{"formula": "PON", "sg": "Ima2", "xc": "GGA-PBEsol", "calculated E_gap [eV]": 4.33}
{"formula": "trigonal Ga2AlP2As", "sg": "P3m1", "xc": "GGA-PBEsol", "calculated E_gap [eV]": 1.38}
{"formula": "orthorhombic NiSnSb2", "sg": "Immm", "xc": "r²SCAN", "calculated E_gap [eV]": 0.00}
{"formula": "rhombohedral Cs2Ba2NH3", "sg": "R-3m", "xc": "G0W0 with spin-orbit coupling", "calculated E_gap [eV]": 2.07}
{"formula": "KCaH3", "sg": "Pm-3m", "xc": "r²SCAN+rVV10", "calculated E_gap [eV]": 3.75}
{"formula": "monoclinic Tl2Sr3Pb2F12", "sg": "C2/m", "xc": "GGA-PBEsol", "calculated E_gap [eV]": 3.88}
{"formula": "LuAuO2", "sg": "P63/mmc", "xc": "DD-r²SCANH with spin-orbit coupling", "calculated E_gap [eV]": 3.82}
{"formula": "tetragonal NaLuW2O8 (sodium lutetium tungstate)", "sg": "I-4", "xc": "HSE", "calculated E_gap [eV]": 5.26}
{"formula": "3R-molybdenum disulphide", "sg": "R3m", "case": "+1% biaxial strain parallel to (0001), zero out-of-plane strain", "xc": "non-SCC DFTB+LJ (tight binding)", "calculated E_gap [eV]": 1.54}
{"formula": "monoclinic YBiCu2S4", "sg": "P2/m", "xc": "HSE", "calculated E_gap [eV]": 1.21}
{"formula": "BiSb3Se6", "sg": "Pmn21", "xc": "HSE", "calculated E_gap [eV]": 1.32}
{"formula": "YBi2O3Cl3", "sg": "Pmmn", "xc": "HSE", "calculated E_gap [eV]": 4.19}
{"formula": "rhombohedral AgScSe2", "sg": "R3m", "xc": "HSE", "calculated E_gap [eV]": 1.69}
{"formula": "trigonal Cs3Sn2HO3", "sg": "P-3m1", "xc": "vdW-DF3-opt2", "calculated E_gap [eV]": 1.48}
{"formula": "monoclinic PbPtO4", "sg": "P21/m", "xc": "HSE", "calculated E_gap [eV]": 1.82}
{"formula": "Lu2Mo3O12", "sg": "P-4", "xc": "HSE", "calculated E_gap [eV]": 4.10}
{"formula": "hexagonal GeCl", "sg": "P63/mmc", "xc": "HSE06 with spin-orbit coupling", "calculated E_gap [eV]": 0.79}
{"formula": "monoclinic CoPdPtNi2", "sg": "Pm", "case": "1/1 superlattice", "xc": "r²SCAN", "calculated E_gap [eV]": 0.00}
{"formula": "B1 sodium fluoride", "xc": "HSE", "calculated E_gap [eV]": 8.73, "observed": "band gap 11.6 eV (NaCl structure)"}
{"formula": "monoclinic B2PN", "sg": "Cm", "xc": "HSE06@PBE", "calculated E_gap [eV]": 2.01}
{"formula": "NaAgBr4", "sg": "P-1", "xc": "r²SCAN+rVV10", "calculated E_gap [eV]": 0.44}
{"formula": "trigonal MnCuSb6Te2", "sg": "P-3m1", "xc": "GGA-PBE", "calculated E_gap [eV]": 0.00}
{"formula": "trigonal LiSiS", "sg": "P-3m1", "xc": "HSE", "calculated E_gap [eV]": 1.54}
{"formula": "triclinic RbCdGeAs2", "sg": "P-1", "xc": "r²SCAN", "calculated E_gap [eV]": 1.05}
{"formula": "ZnO (zinc oxide)", "xc": "PBE0@PBE", "calculated E_gap [eV]": 3.32, "observed": "band gap 3.2 eV (bulk)"}
{"formula": "rhombohedral TlCrS2", "sg": "R3m", "xc": "HSE", "calculated E_gap [eV]": 0.36}
{"formula": "Cs2K2ZnP2", "sg": "R-3m", "xc": "G0W0 with spin-orbit coupling", "calculated E_gap [eV]": 2.13}
{"formula": "V2O5", "sg": "P212121", "xc": "HSE", "calculated E_gap [eV]": 3.02, "observed": "V2O5 (orthorhombic alpha-V2O5, Pmmn): optical gap 2.47 eV (powder, UV-Vis absorption)"}
{"formula": "rhombohedral Ga3P3H2", "sg": "R3m", "case": "sheet, layer count 2", "xc": "LDA", "calculated E_gap [eV]": 0.45}
{"formula": "tetragonal TiTa2C3", "sg": "I4/mmm", "xc": "GGA-PBEsol", "calculated E_gap [eV]": 0.00}
{"formula": "tetragonal Sr4LaRh12", "sg": "I-4m2", "xc": "r²SCAN", "calculated E_gap [eV]": 0.00}
{"formula": "SrMg2Bi2", "sg": "P-3m1", "xc": "PBE0@PBE", "calculated E_gap [eV]": 1.74}